Simulation summary

formula; symmetry; theory; calculated E_g (with SOC) [eV]; experiment
Ca5Bi3; P63/mcm; r²SCAN+rVV10; 0.00; -
Sr5ZrTi4O15; P4/mmm; HSE06; 3.30; SrTi0.8Zr0.2O3 (alloy, Pm-3m): band gap = 3.19 eV (nanostructure, UV-visible absorption onset)